First-principles data

## Ca₁₀As₆O₂₄S (P3̄)
DFT-r2SCAN results
electron band mass: 0.48 m0

## PtAg2Cu3 (Pmmm), (110) surface, 4.4 Å film
r2SCAN+SOC results
remark: doubtful: it includes the strain energy of another functional's geometry
specific surface energy: 1.23 J/m2

## NiBiB₃O₇ (Aem2)
DFT-HSE06 results
largest magnitude of the magnetisation integrated over one Ni-centred atomic sphere: 1.70 Bohr magnetons

## ErMnGe (Pnma)
DFT-r2SCAN results
CIELAB lightness L*: 72
CIELAB red-green coordinate a*: -1
CIELAB b*: -3
CIELAB chroma C*: 4

## WC-type molybdenum phosphide, biaxially strained by +2% in the (112̄0) plane
DFT-HSE06 results
V/N: 14.5 A^3/atom
measured: unstrained MoP (P-6m2): volume 14.35 Å³/atom (diffraction)

## Ag₂Ti (P4/nmm)
DFT (LDA) results
ΔHf: -0.05 eV/atom

## Pt2Si3 (P-4c2)
SCAN+rVV10 results
remark: doubtful: it includes the strain energy of another functional's geometry
ΔHf: -0.26 eV/atom

## potassium plumbate (P6₃/mcm), 600 K
DFT-r2SCAN results
phonon frequency at 50% of cumulative κ_lat (grain size 100 nm): 58 cm^-1
phonon frequency at 90% of cumulative κ_lat (grain size 100 nm): 158 cm^-1

## GaGe₃Cl₇ (C2/m)
DFT-HSE06 results
calculated band gap: 3.01 eV

## stannite ZnCu₂SiTe₄
DFT-r2SCAN results
a-axis lattice thermal conductivity at 300 K (r2SCAN, phonon BTE): 9.22 W/m·K
κph(300 K) parallel to b from the Peierls–Boltzmann equation at the r²SCAN level: 9.22 W/m·K
c-axis lattice thermal conductivity at 300 K from the Boltzmann transport equation with r2SCAN: 7.31 W/m·K
phonon mean-free-path at a normalised accumulated thermal conductivity of 0.5 at 300 K (Peierls–Boltzmann equation, r²SCAN): 142.6 nm
average lattice thermal conductivity κL at 300 K without isotope scattering (Boltzmann transport equation, r2SCAN): 8.80 W/m·K
relative weight of four-phonon processes in the scattering of heat-conducting phonons at 300 K (r2SCAN Boltzmann transport): 15.6 %

## Al₂GaAs₃ (Cmc2₁)
r2SCAN+rVV10 results
V/N: 22.7 A^3/atom

## BaAg2GeSe2S2 (C2)
r2SCAN+rVV10 results
electron band mass: 0.21 m0

## La2AuS4 (P21/c)
DFT-r2SCAN results
effective hole mass along a direction tilted 8° from the normal to the a–b plane: 1.1 m0
hole effective mass along the b axis: 2.0 m0
valence-band hole effective mass at an angle of 8° to a: 2.2 m0

## AlPtFe (Cmcm)
DFT-r2SCAN results
elastic stiffness constant C44: 72.7 GPa
elastic stiffness constant C55: 142 GPa
elastic stiffness constant C66: 89.6 GPa

## In₃Pt₂NiCe₃ (P6̄2m)
DFT-r2SCAN results
Ce 5d partial density of states at the Fermi level per eV per Ce atom: 0.68
Ce 4f partial density of states at the Fermi level per eV per Ce atom: 2.72
Ni 3d partial density of states at the Fermi level per eV per Ni atom: 0.51
Pt 5d partial density of states at the Fermi level per eV per Pt atom: 0.13
In 5s partial density of states at the Fermi level per eV per In atom: 0.036
In 5p partial density of states at the Fermi level per eV per In atom: 0.57

## In₂Rb₂PoTe (P1̄)
DFT-r2SCAN results
ΔHf: -0.78 eV/atom

## NaGd2F7 (R-3m)
DFT-r2SCAN results
V/N: 14.7 A^3/atom

## ErNiP (P63/mmc)
DFT-r2SCAN results
plasma frequency: 3.71 eV
root-mean-square Fermi velocity: 4.46 ×10⁵ m/s
ρλ: 17.0 ×10⁻¹⁶ Ω m²
minimum plasma frequency: 3.37 eV
maximum Drude plasma frequency: 3.86 eV
best-axis ρλ: 16.7 ×10⁻¹⁶ Ω m²

## AgY₂Si (Amm2)
MS-PBEl results
ΔHf: -0.58 eV/atom

## In₂ScY₂ (Immm)
DFT-r2SCAN results
Y 4d partial density of states at the Fermi level per eV per Y atom: 0.68
Sc 3d partial density of states at the Fermi level per eV per Sc atom: 0.71
In 5s partial density of states at the Fermi level per eV per In atom: 0.012
In 5p partial density of states at the Fermi level per eV per In atom: 0.25

## In₃Ni₂Ca₃ (C2/m)
DFT-r2SCAN results
interband imaginary permittivity ε″ at 3 eV: 8.4
interband imaginary permittivity ε″ at 5 eV: 3.8

## Pm-3m TiRu(111) on P63/mmc Zr2InN(0001)
r2SCAN+rVV10 results
work of separation: 4.49 J/m2
shortest distance across the interface: 2.42 Å
work function difference (TiRu minus Zr₂InN): -0.34 eV

## AlCu₆Sc₂ (P3̄m1)
DFT-r2SCAN results
modulus of the copper nuclear quadrupole coupling e²Qq/h: 8.74 MHz
frequency of the uppermost Cu NQR line: 4.79 MHz
Vzz(Al): -0.11 ×10²¹ V/m²
(Vxx − Vyy)/Vzz at the Al site: 0.19
modulus of the aluminum nuclear quadrupole coupling e²Qq/h: 0.394 MHz
frequency of the uppermost Al NQR line: 0.117 MHz

## Ni₄Ta (I4/m)
DFT-r2SCAN results
ΔHf: -0.22 eV/atom

## ZnNiY₃ (Fmmm)
DFT-r2SCAN results
reflectivity at 450 nm: 50 %
reflectivity at 550 nm: 54 %
reflectivity at 633 nm: 58 %
reflectivity at 650 nm: 59 %

## PbCaF₄ (P4/mmm)
DFT-r2SCAN results
V/N: 15.3 A^3/atom

## Ir₂NiLa (R3̄m)
DFT-r2SCAN results
modulus of rigidity (G): 64.9 GPa
Young's modulus: 174 GPa
Poisson's ratio: 0.34
calculated density: 13.9 g/cm³
bulk modulus B: 184 GPa
universal anisotropy index A^U: 0.21

## Nb₂H (C222)
PET-OMAD-S (machine-learned potential) results
remark: without LO-TO splitting
maximum zone-center phonon frequency (no LO-TO splitting): 1362 cm^-1

## lead selenate (P2₁/c)
DFT-r2SCAN results
electron–LO-phonon coupling constant αe: 3.72
electron polaron binding energy: 133 meV
polaron mass for electrons: 1.6 m0
Fröhlich α (holes): 8.40
effective longitudinal optical phonon frequency: 34 meV

## Ga₄HgAs₄S (R3m)
DFT-r2SCAN results
ΔHf: -0.42 eV/atom

## HfS2Br2 (P-1)
LDA (VWN) results
calculated band gap: 1.45 eV

## Sr₃GeS₄ (Pmn2₁)
r2SCAN and r2SCAN+rVV10 results
electronic contribution to the dielectric constant: 5.21
refractive index: 2.28
linear birefringence: 0.087
reflectance in the transparent region below the gap: 0.153
electronic polarizability: 29.4 Å³ per formula unit
maximum polar LO phonon wavenumber: 313 cm^-1